Computed values

When TaTi₂C₂N (P-3m1, No. 164) is calculated with r²SCAN, the lowest optical phonon frequency at Γ (imaginary shown as negative) is 146.0 cm^-1, the ab-plane electron-phonon resistivity at 300 K is 16.88 μΩ cm, the c-axis electron-phonon resistivity at 300 K is 20.44 μΩ cm, the λ is 0.591 and the mean free path le of conduction electrons at 300 K is 5.202 nm.

We ran r²SCAN on CaLa₂S₄ (I-42d, No. 122) and found that its lowest optical phonon frequency at Γ (imaginary shown as negative) is 80.86 cm^-1, its direction-averaged optical dielectric constant is 6.635, its static refractive index n(0) averaged over directions is 2.576 and its refractive index difference ne − no is 0.015. Experiment gives CaLa2S4 (I-43d) a refractive index of 2.6 (single crystal, long-wavelength electronic limit n_inf, extrapolated).

We ran GGA-PBEsol on cubic Na₂S (at 4 GPa) and found that its lowest optical phonon frequency at Γ (imaginary shown as negative) is 222.8 cm^-1, its direction-averaged lattice contribution to the thermal conductivity at 300 K is 11.56 W/m·K and its isotopically pure lattice thermal conductivity κ_pure at 300 K, averaged over x, y and z is 11.61 W/m·K.

When BN (Fmm2, No. 42) (+1.5% biaxial strain in the (010) plane, other dimensions held) is calculated with rev-vdW-DF2, the lowest optical phonon frequency at Γ (imaginary shown as negative) is 749.5 cm^-1.

When HfTi2C2N (P-3m1) is calculated with GGA-PBEsol, the lowest optical phonon frequency at Γ (imaginary shown as negative) is 164.6 cm^-1, the ab-plane electron-phonon resistivity at 300 K is 14.39 μΩ cm, the c-axis electron-phonon resistivity at 300 K is 15.70 μΩ cm, the λ is 0.361 and the mean free path le of conduction electrons at 300 K is 9.369 nm.

We ran GGA-PBEsol on NiSi₂ (Fm-3m, No. 225) and found that its lowest optical phonon frequency at Γ (imaginary shown as negative) is 310.3 cm^-1, its λ is 0.270 and its mean free path le of conduction electrons at 300 K is 13.37 nm.

We ran GGA-PBE on 6H-SiC (P6₃mc, No. 186) (+1.5% biaxial strain in the (0001) plane, other dimensions held) and found that its lowest optical phonon frequency at Γ (imaginary shown as negative) is 140.7 cm^-1, its direction-averaged optical dielectric constant is 7.197, its static refractive index n(0) averaged over directions is 2.683 and its refractive index difference ne − no is 0.021. Experiment gives unstrained SiC (6-layer polytype, P63mc) a size of the birefringence of 0.043 (at 589 nm, Thibault's sodium-light value). Experiment gives unstrained SiC (6H, P63mc) an electronic permittivity of 6.52 and a refractive index of 2.6 (visible range).

When TiNbCu₂ (Pmmm, No. 47) is calculated with GGA-PBEsol, the lowest optical phonon frequency at Γ (imaginary shown as negative) is 125.1 cm^-1.

We ran SevenNet-0 (machine-learned potential) on MnFePdNi (P4mm, No. 99) and found that its lowest optical phonon frequency at Γ (imaginary shown as negative) is 89.00 cm^-1.

When YScGaN₃ (P3m1, No. 156) is calculated with PET-OMat-S+D3(BJ) (machine-learned potential), the lowest optical phonon frequency at Γ (imaginary shown as negative) is 91.51 cm^-1.

We ran GGA-PBEsol on vacancy-ordered double perovskite Cs₂PtBr₆ and found that its lowest optical phonon frequency at Γ (imaginary shown as negative) is 41.72 cm^-1, its direction-averaged lattice contribution to the thermal conductivity at 300 K is 0.320 W/m·K and its isotopically pure lattice thermal conductivity κ_pure at 300 K, averaged over x, y and z is 0.320 W/m·K.

When HfTiC2 (P4/mmm) is calculated with PET-OMat-S (machine-learned potential), the lowest optical phonon frequency at Γ (imaginary shown as negative) is 213.4 cm^-1.

We ran GGA-PBEsol on IrAgNiAl₃ (P4mm, No. 99) and found that its lowest optical phonon frequency at Γ (imaginary shown as negative) is 68.15 cm^-1, its ab-plane electron-phonon resistivity at 300 K is 10.09 μΩ cm, its c-axis electron-phonon resistivity at 300 K is 10.18 μΩ cm, its λ is 0.263 and its mean free path le of conduction electrons at 300 K is 18.83 nm.

When PSbO4 (Cmmm) is calculated with SevenNet-0 (machine-learned potential), the lowest optical phonon frequency at Γ (imaginary shown as negative) is -375.3 cm^-1.

We ran PET-OMat-S (machine-learned potential) on Si₂CSn (Fmm2, No. 42) and found that its lowest optical phonon frequency at Γ (imaginary shown as negative) is 142.1 cm^-1.

When Ga₂AlAs₃ (I-4m2, No. 119) is calculated with GGA-PBEsol, the lowest optical phonon frequency at Γ (imaginary shown as negative) is 70.47 cm^-1, the direction-averaged lattice contribution to the thermal conductivity at 300 K is 29.24 W/m·K, the lattice thermal conductivity κ⊥ (normal to c) at 300 K is 32.90 W/m·K and the isotopically pure lattice thermal conductivity κ_pure at 300 K, averaged over x, y and z is 29.62 W/m·K.

When MoTaW₂ (P4/mmm, No. 123) is calculated with r²SCAN, the lowest optical phonon frequency at Γ (imaginary shown as negative) is 150.0 cm^-1, the ab-plane electron-phonon resistivity at 300 K is 4.080 μΩ cm, the c-axis electron-phonon resistivity at 300 K is 4.167 μΩ cm, the λ is 0.169 and the mean free path le of conduction electrons at 300 K is 27.68 nm.

We ran PET-MAD-S 1.6 (machine-learned potential) on Heusler LiPd2Ge (Fm-3m) (-1% uniaxial strain along [001]) and found that its lowest optical phonon frequency at Γ (imaginary shown as negative) is 115.4 cm^-1.

When YPtAs (F-43m, No. 216) is calculated with PET-OMAD-S (machine-learned potential), the lowest optical phonon frequency at Γ (imaginary shown as negative) is 120.4 cm^-1.

We ran GGA-PBEsol on TaNbSi (P3m1, No. 156) and found that its lowest optical phonon frequency at Γ (imaginary shown as negative) is 137.4 cm^-1, its ab-plane electron-phonon resistivity at 300 K is 20.70 μΩ cm, its c-axis electron-phonon resistivity at 300 K is 30.97 μΩ cm and its mean free path le of conduction electrons at 300 K is 5.949 nm.

We ran GGA-PBE on CsCl-type RuSi (Pm-3m, No. 221) (+0.75% uniaxial strain along [110]) and found that its lowest optical phonon frequency at Γ (imaginary shown as negative) is 203.0 cm^-1.

When TiTaW₂ (P4mm, No. 99) is calculated with PET-OMat-S (machine-learned potential), the lowest optical phonon frequency at Γ (imaginary shown as negative) is 106.0 cm^-1.

When KLaS₂ (R-3m, No. 166) is calculated with GGA-PBEsol, the lowest optical phonon frequency at Γ (imaginary shown as negative) is 95.59 cm^-1, the direction-averaged lattice contribution to the thermal conductivity at 300 K is 3.655 W/m·K, the lattice thermal conductivity κ⊥ (normal to c) at 300 K is 4.552 W/m·K, the c-axis lattice thermal conductivity at 300 K is 1.863 W/m·K and the isotopically pure lattice thermal conductivity κ_pure at 300 K, averaged over x, y and z is 3.674 W/m·K.

We ran PET-OMat-S (machine-learned potential) on PdPtSn₂ (P-3m1, No. 164) and found that its lowest optical phonon frequency at Γ (imaginary shown as negative) is 90.31 cm^-1.

When half-Heusler LiZnAs (F-43m) (at 12 GPa) is calculated with GGA-PBEsol, the lowest optical phonon frequency at Γ (imaginary shown as negative) is 231.3 cm^-1, the direction-averaged lattice contribution to the thermal conductivity at 300 K is 16.91 W/m·K and the isotopically pure lattice thermal conductivity κ_pure at 300 K, averaged over x, y and z is 17.41 W/m·K.

We ran CHGNet 0.3.0 (machine-learned potential) on SnGeO₄ (Cmmm, No. 65) (+1% biaxial strain in the (001) plane) and found that its lowest optical phonon frequency at Γ (imaginary shown as negative) is 97.14 cm^-1.

We ran GGA-PBEsol on rock-salt ZrN (Fm-3m) (-2.25% biaxial strain in the (001) plane) and found that its lowest optical phonon frequency at Γ (imaginary shown as negative) is 477.0 cm^-1, its ab-plane electron-phonon resistivity at 300 K is 8.928 μΩ cm, its c-axis electron-phonon resistivity at 300 K is 12.46 μΩ cm, its λ is 0.664 and its mean free path le of conduction electrons at 300 K is 6.811 nm. As measured, unstrained ZrN (Fm-3m) has a resistivity of 13.5 μΩ cm (298 K, conductivity) and an electron–phonon coupling constant of 0.67. As measured, unstrained ZrN (cubic, Fm-3m) has a resistivity of 20 μΩ cm (293 K).

When Al₄P₂AsSb (Pmm2, No. 25) (-2% uniaxial strain along [010]) is calculated with GGA-PBEsol, the lowest optical phonon frequency at Γ (imaginary shown as negative) is 64.12 cm^-1.

When FeRu (P4/nmm, No. 129) is calculated with MACE-MPA-0 (machine-learned potential), the lowest optical phonon frequency at Γ (imaginary shown as negative) is 92.57 cm^-1.

We ran GGA-PBEsol on BaMg2Sb2 (P-3m1) and found that its lowest optical phonon frequency at Γ (imaginary shown as negative) is 69.81 cm^-1, its direction-averaged lattice contribution to the thermal conductivity at 300 K is 6.317 W/m·K, its lattice thermal conductivity κ⊥ (normal to c) at 300 K is 6.484 W/m·K, its c-axis lattice thermal conductivity at 300 K is 5.981 W/m·K and its isotopically pure lattice thermal conductivity κ_pure at 300 K, averaged over x, y and z is 6.436 W/m·K.

We ran SevenNet-0 (machine-learned potential) on zinc-blende ZnS (F-43m) (-1.2% biaxial strain in the (001) plane) and found that its lowest optical phonon frequency at Γ (imaginary shown as negative) is 234.9 cm^-1.

When Ru₂CuAl (Pmm2, No. 25) is calculated with GGA-PBEsol, the lowest optical phonon frequency at Γ (imaginary shown as negative) is 98.38 cm^-1, the λ is 0.507 and the mean free path le of conduction electrons at 300 K is 3.620 nm.